FePrSi (space group P4/nmm) / r2SCAN (remark: doubtful: the cell isn't fully relaxed) / cell volume per atom: 19.8 Å³/atom
Ti2Sm2O5S2 (space group I4/mmm), Mg substituting for Sm / HSE06 (remark: further charges may be stable; 4f levels left out) / (-1/0) level relative to the valence band maximum: 0.03 eV / (-1/0) level's depth below the conduction band minimum: 1.95 eV
RuBiSe (space group P2_1/c), vacant Se site / HSE06 / (-2/-1) level relative to the valence band maximum: 0.54 eV / (-2/-1) level's depth below the conduction band minimum: 0.41 eV
LaAsTe (space group Pnma), electron carriers / r2SCAN+SOC (remark: The undoped crystal's own electrons and holes change the coefficient by 10 μV/K or more up to 10¹⁸ per cm³ at 300 K, up to 10¹⁹ at 600 K and up to 10²⁰ at 900 K, and the second set's often at heavier doping and lower temperature too. Those values hang on the gap, and on giving electrons and holes the same relaxation time. r2SCAN usually makes a gap too narrow. HSE06 gives these bands a gap of 0.39 eV) / Seebeck coefficient at room temperature and a carrier concentration of 1e+18 cm⁻³: -326 μV K⁻¹ / Seebeck coefficient at room temperature and a carrier concentration of 1e+19 cm⁻³: -178 μV K⁻¹ / Seebeck coefficient at room temperature and a carrier concentration of 1e+20 cm⁻³: -67 μV K⁻¹ / Seebeck coefficient at room temperature and a carrier concentration of 1e+21 cm⁻³: -34 μV K⁻¹
chalcopyrite SnBeP2 / r2SCAN / average linear CTE at 100 K: 1.1 ×10⁻⁶ K⁻¹ / average linear CTE at 200 K: 3.9 ×10⁻⁶ K⁻¹ / average linear CTE at room temperature: 5.5 ×10⁻⁶ K⁻¹ / average linear CTE at 400 K: 6.3 ×10⁻⁶ K⁻¹ / average linear CTE at 500 K: 6.7 ×10⁻⁶ K⁻¹ / average linear CTE at 700 K: 7.2 ×10⁻⁶ K⁻¹
MoZnTeO6 (space group P2_12_12), vacant Mo site / DD-RSH-CAM / (-6/-2) level relative to the valence band maximum: 3.40 eV / (-6/-2) level's depth below the conduction band minimum: 1.62 eV
CuPSe (space group Pnma) / r2SCAN / DOS at E_F: 0.18 per eV per atom
GaRhNbLi (space group F-43m) / PBEsol / minimum optical phonon frequency ω_min at the Γ point (imaginary modes negative): 192.2 1/cm / mean phonon thermal conductivity κ_ph at a temperature of 300 K: 26.32 W m⁻¹ K⁻¹ / direction-averaged lattice contribution to the thermal conductivity at room temperature with every element isotopically pure: 27.39 W m⁻¹ K⁻¹ / extraordinary minus ordinary refractive index: 0.000
GeSb2Te4 (space group Pbam) / r2SCAN+rVV10 / rms displacement u_rms of Te along [100] at T = 298 K: 0.162 Å / r.m.s. amplitude of vibration of tellurium parallel to the b axis at 298 K: 0.141 Å / Te c-axis RMS displacement at 298 K: 0.144 Å
Al3Zn2La2 (space group C2/m) / r2SCAN / lightness (L*): 82 / CIE a*: -1 / yellowness (b*): -2 / CIELAB chroma C*: 2
ordered Cd0.2Hg0.8S0.2Se0.8 (space group Imm2), (010) face, film thickness 8.6 Å / r2SCAN / surface energy per unit area: 0.21 J/m²
amorphous B0.8Zn0.2O1.4 on GaN / r2SCAN with hybrid band edges (remark: a learned potential made the glass; this method failed a lab check: barrier for electrons) / ΔE_c (insulator relative to the semiconductor): 3.395 eV
diiron silicide (space group P-62m), Os substituting for Fe (13-fold site), 1 out of 18 / r2SCAN+rVV10 (remark: doubtful: it includes the strain energy of another functional's geometry) / energy of substitution: 0.29 eV
Mo3Nb3In2O12 (space group Pmm2), (100) face / r2SCAN / E_vac − E_F: 4.94 eV
C9H6O7Sr (space group P-1), electron carriers / HSE06+SOC (remark: The electrons are so heavy that they may hop rather than move in bands, which the calculation assumes) / Seebeck coefficient at 900 K and a carrier concentration of 1e+18 cm⁻³: -729 μV K⁻¹ / Seebeck coefficient at 900 K and a carrier concentration of 1e+19 cm⁻³: -530 μV K⁻¹ / Seebeck coefficient at 900 K and a carrier concentration of 1e+20 cm⁻³: -331 μV K⁻¹ / Seebeck coefficient at 900 K and a carrier concentration of 1e+21 cm⁻³: -121 μV K⁻¹
VCuO4 (space group Imma), T = 300 K / r2SCAN+rVV10 / median free path ℓ of the phonons that carry heat: 14 nm / median heat-carrier speed: 3.9 km/s / thermal-conductivity-weighted median phonon lifetime: 3.1 ps
LaRu2Ga2B (space group P4/mmm) / r2SCAN / small-sphere absorption in water over the 400–700 nm range: 14 μm²/μm³ / small-sphere absorption in water over the 700–1350 nm range: 6.2 μm²/μm³
ZnCo (space group P4/mmm) / r2SCAN+SOC / orbital contribution to the Co magnetic moment with spins oriented along the c axis: 0.074 μB / orbital moment per Co atom (M ∥ a): 0.071 μB
Ba4Fe3Se10 (space group P21/c) / r2SCAN / antiferromagnetic ordering temperature: 79 K / magnetic transition temperature (MFA): 384 K / Curie–Weiss temperature: 163 K / magnon band width: 84 meV
CoV6Ge (space group Pm-3) / r2SCAN+SOC / orbital contribution to the V magnetic moment with spins oriented along the c axis: -0.004 μB / orbital contribution to the Co magnetic moment with spins oriented along the c axis: 0.039 μB / orbital moment per V atom (M ∥ a): -0.002 μB
Fe4NbSc (space group F-43m) / r2SCAN / maximum magnetic moment on an individual atom: 2.48 μB / magnetic polarization J: 0.99 T / absolute DOS spin polarization at E_F: 18 % [experiment: Sc0.5Nb0.5Fe2 (alloy, P63/mmc): saturation moment per atom = 0.1433 μB (4 K, magnetometry)]
BaSbAsO6 (space group P312) / r2SCAN / centroid of the Ba-projected phonon DOS: 96 1/cm / centroid of the Sb-projected phonon DOS: 241 1/cm / centroid of the As-projected phonon DOS: 308 1/cm / centroid of the O-projected phonon DOS: 474 1/cm
KMnPO4·H2O (space group Pmn21) / r2SCAN+U (remark: elastically unstable) / single-crystal elastic constant C44: 24.3 GPa / single-crystal elastic constant C55: -18.9 GPa / single-crystal elastic constant C66: 10.1 GPa
RuCo3La8 (space group Cm) / r2SCAN / resistivity × MFP, worst axis: 45.5 ×10⁻¹⁶ Ω m²
PbHS (space group P21/c) / HSE06 / computed band gap: 2.39 eV
GaNiO3 (space group P-1), T = 300 K / r2SCAN+U / wavenumber below which vibrational modes carry 50% of the heat current: 87 1/cm / wavenumber below which vibrational modes carry 90% of the heat current: 217 1/cm
AlTi4C2P (space group P-6m2) / r2SCAN / mean interband ε″ (800–2500 nm): 21
Ca4LiB3N6 (space group Im-3m) / r2SCAN (remark: without LO-TO splitting) / top zone-centre optical mode: 1762 1/cm
Al3RhV12 (space group Pmmm) / r2SCAN / cell volume per atom: 13.6 Å³/atom
FeSrF6 (space group R-3m) / r2SCAN+U / position of the reflectivity dip: 450 nm / reflectance at the dip: 4 %
WPd12In3 (space group P4/mmm), neutral In-on-Pd antisite (site 1 of 5), 32-atom cell / HSE06 / DOS near E_F (about ±0.4 eV): 0.314 states/eV per atom
Au6Ag2Si (space group P-62m) / r2SCAN / small-sphere absorption in water over the 400–700 nm range: 23 μm²/μm³ / small-sphere absorption in water over the 700–1350 nm range: 2.8 μm²/μm³